First-principles data

When P-3m1 Ge2Sb2Te5(0001) on Fd-3m Si(100), fit 4 is calculated with r2SCAN+rVV10, the work of separation is 0.929 J/m², the shortest distance across is 2.50 Å and the interface dipole is 0.231 eV. We ran r2SCAN+rVV10 and r2SCAN on C6H3KN2O4 (Cc) and found that its electron Frohlich coupling is 7.61 and its mean longitudinal polar phonon is 59 meV. When BaCdZnBi2 (Cmc21) is calculated with mTASK, the density of states within about 0.2 eV of the Fermi level is 0.140 states/eV per atom. When LaPd2CuGa2 (Cmmm) is calculated with DFT-r2SCAN, the field gradient Vzz (La) is 5.30 ×10²¹ V/m², the field gradient's asymmetry (La) is 0.02, the quadrupole coupling size (La) is 26.4 MHz, the highest NQR line (La) is 5.66 MHz, the field gradient Vzz (Pd) is 3.72 ×10²¹ V/m² and the field gradient's asymmetry (Pd) is 0.91. We ran r2SCAN with HSE06 band edges on an Al-on-Zr substitution in ordered PbZr0.2Ti0.8O3 (Cmm2) (remark: further charges may be stable) and found that its emission width at 300 K (electron capture at charge 0) is 0.57 eV. When La6Sn2ON (Fm-3m) is calculated with r2SCAN+rVV10, the volume is 26 Å³/atom. When Ca8Bi5Te (I-4) is calculated with r2SCAN+rVV10, the formation energy is -1.2 eV/atom. We ran PBEsol+DMFT on cubic perovskite SrFeO3 (uniaxial strain ∥ [001]: +1.5%) and found that its largest lasting moment of a d shell in the paramagnet is 3.711 μB and its largest instantaneous moment of a d shell is 3.878 μB. In experiments on SiC (4H, P63mc), the defect level below the conduction band is 60 meV, or 0.06 eV (for P, donor, hexagonal site). We ran DFT-HSE06 on a P-on-Si substitution in 4H-SiC (on the 2a site, fractional coordinates 0, 0, 0) (remark: further charges may be stable) and found that its transition level below conduction band (+1/0) is 0.05 eV. When Na2IrBr6 (P-31m) is calculated with DFT-HSE06, the computed band gap is 0.6 eV. We ran WC on VTiSiC3 (P3m1) and found that its volume is 12 Å³/atom. As measured, KOH (P21/c) has a = 5.947 Å (77 K, neutron powder diffraction, on the paper's own axes). When KOH (P2_1/c) is calculated with DFT-r2SCAN, the lattice constant a is 5.596 Å, the lattice constant b is 3.965 Å, the lattice constant c is 7.840 Å and the cell angle β is 110.85 degrees. We ran DFT-HSE06 on Ca2V2O7(O2) (C2/c) and found that its electronic permittivity is 2.95, its refractive index is 1.72, its birefringence is 0.132, its reflectance below the gap is 0.070 and its electronic polarisability is 18.4 Å³ per formula unit. When HoTl(110) on top of germanium monosulfide (001) is calculated with r2SCAN+rVV10, the shortest distance across is 2.61 Å and the interface dipole is -0.40 eV. When HfZr2S6 (P-31m) is calculated with PET-OMAD-S+D3(BJ) (machine-learned potential), the volume is 20 Å³/atom. We ran r2SCAN+U on RbVBP2O8(OH) (P2_1/c) and found that its effective density of valence states at 300 K is 4.7e+20 per cm³, its distance to the next valence band of its spin is 0.00 eV and its distance to the valence top of the other spin is 1.90 eV. When RhPt2 (P-3m1) is calculated with optB86b-vdW, the net magnetic moment is 0.0 μB/atom. When Co2Ni9Pd (P4/mmm) is calculated with DFT-r2SCAN, the volume is 11 Å³/atom. We ran r2SCAN+U shifted to the HSE06 gap on Rb2KCrOF5 (Fmm2) and found that its refractive index at long wavelengths is 1.54, its electronic permittivity is 2.38, its refractive index at 589 nm is 1.56, its birefringence at long wavelengths is 0.152, its birefringence at 589 nm is 0.168 and its onset of direct absorption at 1 per μm is 2.71 eV. We ran r2SCAN+rVV10 on amorphous Sn59Mg21Si20 oxide (remark: a learned potential made the glass; this method failed its lab check; its conductivities tend to be low) and found that its Allen-Feldman thermal conductivity at 300 K is 0.768 W/(m K) and its thermal diffusivity at 300 K is 0.323 mm²/s. We ran DFT-r2SCAN on YHfPt6 (P4/mmm) and found that its shear modulus is 92 GPa and its Young's modulus is 241 GPa. We ran r2SCAN+rVV10 shifted to the HSE06 gap on CsDyS2 (P6_3/mmc) (remark: 4f levels left out) and found that its onset of direct absorption at 1 per μm is 3.74 eV, its computed onset above band gap is 0.67 eV, its onset of direct absorption at 10 per μm is 3.90 eV, its direct absorption at 589 nm is 0.00 per μm and its efficiency of an ideal solar cell 0.5 μm thick by direct absorption is 0.3 %. We ran DFT-r2SCAN on W2NiIr (Pmm2) and found that its bulk modulus is 321 GPa. Experimentally, In0.4Ga0.6P (alloy, F-43m) has an optical gap of 1.85 eV (continuous film 3-3.5 nm thick on GaP(111), ion-implanted and annealed, light absorption edge extrapolation). When ordered In0.4Ga0.6P (I-4m2) is calculated with PBEsol+D3, the computed smallest direct gap is 1.187 eV.